At the HSE06 level, CdBe₇S₅Se₃ in No. 156 ((0001) plane strained biaxially by +1.5%) shows a theoretical Eg^dir of 3.189 eV. At the DD-RSH-CAM level, wurtzite MgS (wurtzite-type initial configuration) shows a theoretical Eg^dir of 5.375 eV. According to r2SCAN, K2NiF4-type Ca₂SiO₄ in No. 139 (at 4 GPa) has a theoretical Eg^dir of 5.700 eV. At the LDA level, a 2D sheet of GaAlSeS shows a theoretical Eg^dir of 2.436 eV. As measured, unstrained BaO (NaCl type, Fm-3m) has a smallest direct gap of 3.98 eV (single crystal, 2 K, direct gap at X point). At the HSE06 level, NiAs-type BaO in No. 194 ((11-20) plane strained biaxially by -3%, remaining dimensions unchanged) shows a theoretical Eg^dir of 3.773 eV, an energy difference ΔE with respect to the unstrained lattice of 21.74 meV per atom and an average in-plane normal stress (+ tensile, − compressive) of -6.039 GPa. As measured, WS2 (R3m) has a smallest direct gap of 2.06 eV (3R, 77 K, A exciton transition energy, exciton binding not added). At the rev-vdW-DF2 level, 3R-WS₂ in No. 160 shows a theoretical Eg^dir of 1.885 eV. According to LMBJ, Sc2AlN3 in Pmmn has a theoretical Eg^dir of 1.474 eV. According to evGW0@r2SCAN, ScBiO₄ in No. 65 ((010) plane strained biaxially by -0.5%) has a theoretical Eg^dir of 2.228 eV and an optical transition energy (median) of 8.645 eV. At the LDA level, Pb3O4 in Pbam (at 6 GPa) shows a theoretical Eg^dir of 1.276 eV. According to M06-2X, Al₅P₂As₂Sb in No. 44 (at 4 GPa) has a theoretical Eg^dir of 3.718 eV. Measurements on unstrained MgTe (F-43m) find a band gap of 3.6 eV. According to LAK, NaCl-type MgTe ((111) plane strained biaxially by +3%) has a theoretical Eg^dir of 2.356 eV. Experimentally, unstrained LuVO4 (I41/amd) has a band gap of 3.76 eV (optical absorption). According to r2SCAN+rVV10, scheelite-type LuVO₄ in No. 88 ((001) plane strained biaxially by +1.6%) has a theoretical Eg^dir of 3.033 eV. According to DD-r2SCANH, Rb₃NbO₄ in No. 121 ((100) plane strained biaxially by +1.5%) has a theoretical Eg^dir of 6.764 eV. According to WC, Rb₂NaInI₄ in No. 10 ((100) plane strained biaxially by -1.5%) has a theoretical Eg^dir of 2.792 eV. At the AM05 level, In₂GaN₃ in No. 164 (uniaxially strained by -1.5% along [0001]) shows a theoretical Eg^dir of 0.755 eV. At the LDA level, SrPbF₆ in No. 149 shows a theoretical Eg^dir of 3.768 eV. According to HSE06, GaPS2Se2 in P1 has a theoretical Eg^dir of 3.322 eV. As measured, unstrained RbCdCO3F (P-6m2) has an optical gap of 5.05 eV (powder, diffuse reflectance). According to r2SCAN+D4, RbCdCO₃F in No. 187 (using the KCdCO₃F cell parameters) has a theoretical Eg^dir of 2.662 eV. At the HSE06 level, LiHg₂TlSe₂O₂ in No. 5 (remark: doubtful) shows a theoretical Eg^dir of 0.368 eV. According to HSEsol, MgCd₂Se₂Te(11-20) in No. 156 (6.6 Å thick film) has a theoretical Eg^dir of 2.535 eV. At the HSE06 level, C₁₃H₁₁Br₂N₂Sb in No. 8 ((001) plane strained biaxially by +1.6%) shows a theoretical Eg^dir of 2.998 eV, an energy difference ΔE with respect to the unstrained lattice of 0.079 meV per atom and an average in-plane normal stress (+ tensile, − compressive) of 0.078 GPa. At the r2SCAN level, the (111) surface of vacancy-ordered double perovskite K2TiCl6 in Fm-3m (16.9 Å film) shows a theoretical Eg^dir of 2.463 eV. At the DD-RSH-CAM level, PbCd2ZnSe4 in Pm (+1.2% biaxial strain in the (001) plane) shows a theoretical Eg^dir of 2.244 eV. According to mBJ, C₃H₅N₃O₄ in No. 9 has a theoretical Eg^dir of 4.869 eV.